Computed values

B2 ZrRu (Pm-3m) by optB88-vdW -> formation energy -0.69 eV/atom [experiment: formation enthalpy = -137 kJ/mol (calorimetry)]
Pnna SnWO4(110)/I41/a AgTcO4(101) heterojunction by r2SCAN+rVV10 with HSE06 band edges -> valence offset (film less substrate) 1.68 eV, conduction offset (film less substrate) 0.95 eV
Pm-3m BaSnO3(110) with a Cmcm Al2TiO5(010) overlayer by r2SCAN+rVV10 -> work of separation 1.66 J/m², shortest distance across 1.79 Å, interface dipole 1.51 eV
C3H9In (P42/n, no. 86) by HSE06+D3(BJ) -> calculated smallest direct gap 5.166 eV
NiCuSn (P42/mmc) by r2SCAN meta-GGA -> calculated band gap 0.00 eV
S5Se3TiZr3 (P3m1, no. 156) by HSE06 hybrid DFT -> calculated band gap 0.67 eV
Al7Sr2Zn (P-4m2, no. 115) by r2SCAN meta-GGA -> colour CIELAB (L*) 82, colour CIELAB (a*) 1, colour CIELAB (b*) -3, colour CIELAB (C*) 3
Mg5ZnO6 (C2/m), Al on Zn's site by r2SCAN with HSE06 band edges -> transition level above valence band (+1/0) 5.46 eV, transition level below conduction band (+1/0) 0.04 eV
InS4Ta2(010) surface (Pmm2, no. 25) by r2SCAN meta-GGA -> surface energy 0.07 J/m2
Ba2O6PbTa (P4/mmm, no. 123) by r2SCAN meta-GGA -> bulk modulus 125 GPa
BiCa2LaN (P4/mmm, no. 123) by r2SCAN+rVV10 -> field gradient Vzz (N) -3.04 ×10²¹ V/m², field gradient's asymmetry (N) 0.00, quadrupole coupling size (N) 1.50 MHz, highest NQR line (N) 1.13 MHz
Fe3Ir2O9Sc (P63/mcm, no. 193) by r2SCAN meta-GGA -> volume 11.0 Å³/atom
FFeO (Pmmn, no. 59) by HSE06 hybrid DFT -> calculated band gap 3.46 eV
Cu6PdSn (P-6m2, no. 187) by r2SCAN meta-GGA -> resistivity times mean free path along worst axis 13.9 ×10⁻¹⁶ Ω m²
AsPtYb (P63/mmc, no. 194) by r2SCAN meta-GGA -> states at the Fermi level 1.39 per eV per atom
CsLuS2 (R-3m) by r2SCAN+rVV10 -> highest mode slope 6.1 cm-1/GPa, highest mode Gruneisen parameter 1.05, least Gruneisen parameter of modes from 50 cm-1 1.05, bulk modulus 50 GPa